r²SCAN+rVV10 run on AgBP2S6 (No. 5), atomically thin sheet, 1 layer finished: cleaving energy = 0.23 J/m^2
r2SCAN run on UCoIrAlSi (P4/nmm) finished: crystal density = 11.08 g/cm3, cohesive energy of the solid = 5.83 eV/atom, DOS(EF) = 0.727 per eV per atom
r2SCAN run on BiUTe (P4/nmm) (remark: the magnetic order is undecided) finished: maximum on-site magnetic moment = 2.75 μB, volume magnetization μ0M = 0.36 T, magnitude of the spin polarization at the Fermi level = 70 %, E(lowest non-FM order) − E(FM) = 2 meV per magnetic atom [measured: saturation moment per atom = 0.7333 μB (single crystal, along c, 2 K, VSM magnetisation against field)]
PBEsol run on Si: silicon with 3 B added and 1 Si removed, in charge state −1, structure 093d38 finished: total energy change from the initial state = -0.11 eV
an independent-particle absorption spectrum (r²SCAN+rVV10, shifted to HSE06's gap) run on Ca2SnS4 (Pnma) finished: Δn at 589 nm = 0.108, refractive index at 589 nm = 2.23, calculated energy of the absorption threshold above the fundamental gap = 0.00 eV
r2SCAN run on KAuF4 (C2/m) finished: magnetization M = 0.00 μB per atom
r2SCAN run on CsZr2XeS4 (P2/m) finished: E_f = -1.57 eV/atom
HSEsol run on LaCuMgSe3 (No. 63) finished: magnetization M = 0.00 μB per atom
r²SCAN+U run on GaAsO4 (No. 12) finished: cell volume per atom = 11.1 A^3/atom [measured: GaAsO4 (P3121): volume = 13.63 Å³/atom (293 K, diffraction)]
LDA run on hexagonal GaTe, atomically thin sheet, 3 layers finished: cleaving energy = 0.15 J/m^2
r²SCAN+rVV10 run on Cs3TlBr4 (No. 47) finished: magnetization M = 0.00 μB per atom
r2SCAN run on M-fergusonite ErNbO4 (remark: 4f moments left out) finished: magnetization M = 0.00 μB per atom
at 0 K, the Pockels tensor run on Pb3CdO4 (P63/m) finished: largest linear electro-optic coefficient at constant strain = 0.00 pm/V, maximum clamped n³r/ε (ε along the applied field) = 0.00 pm/V, maximum clamped electro-optic figure of merit n³r = 0.0 pm/V
PBE run on orthorhombic La2Ti2O7 (No. 36), neutral F at an interstitial site (F_i), 44-atom cell finished: total spin magnetic moment of the cell = 1 μB, maximum local spin moment = 0.438 μB
r2SCAN run on Sr2MnScO6 (Fm-3m) finished: crystal density = 5.07 g/cm3, energy relative to the most stable decomposition products = 42 meV/atom, cohesive energy of the solid = 5.68 eV/atom, DOS(EF) = 0.57 per eV per atom
SevenNet-l3i5 (machine-learned potential) run on hexagonal MoP, -1% biaxial strain in the (10-10) plane finished: cell volume per atom = 14.5 A^3/atom [measured: unstrained MoP (P-6m2): volume = 14.35 Å³/atom (diffraction)]